DFT results

At the r2SCAN+D3(BJ) level, CeBr3 (No. 63) shows a volume of 30 Å^3/atom.
According to DFT-r2SCAN, La3In3Al (No. 12) has a volume of 30 Å^3/atom.
At the r2SCAN+rVV10 level, NaUO3Cl (No. 11) shows a volume of 18 Å^3/atom.
According to MACE-MPA-0 (machine-learned potential), MgScRu (No. 189) has a volume of 18 Å^3/atom.
At the DFT-HSE06 level, PbSnTe2 (No. 166) shows a volume of 33 Å^3/atom.
According to DFT-r2SCAN, PbAg2IrF8 (No. 10) has a volume of 15 Å^3/atom.
According to DFT-HSE06, PdNi2AgSn2 (No. 65) has a volume of 18 Å^3/atom.
At the DFT-r2SCAN level, Ta7Co6 (No. 166) (+2% uniaxial strain along [0001]) shows a volume of 14 Å^3/atom.
At the DFT-r2SCAN level, RaZnO2 (P3121) shows a volume of 18 Å^3/atom.
At the DFT-PBEsol level, Pd2Cu5Be5 (No. 129) shows a volume of 10 Å^3/atom.
At the r2SCAN+D3(BJ) level, RbNaLiH3 (No. 44) shows a volume of 15 Å^3/atom.
According to PET-OMat-S (machine-learned potential), IrCuAl6 (P-6m2) has a volume of 16 Å^3/atom.
According to DFT-PBEsol, MgAl2O4 (No. 160) (-1.2% uniaxial strain along [11-20]) has a volume of 9 Å^3/atom. Measurements on unstrained MgAl2O4 (Fd-3m) find a volume of 9.87 Å³/atom (diffraction).
At the MACE-MPA-0 (machine-learned potential) level, NaMgIrH6 (No. 216) shows a volume of 9 Å^3/atom.
According to DFT-r2SCAN, olivine-type LiCdPO4 has a volume of 12 Å^3/atom. When LiCdPO4 (Pna21) is measured, the volume is 11.54 Å³/atom (diffraction).
At the DFT-r2SCAN level, ZrNbCo (No. 74) shows a volume of 17 Å^3/atom.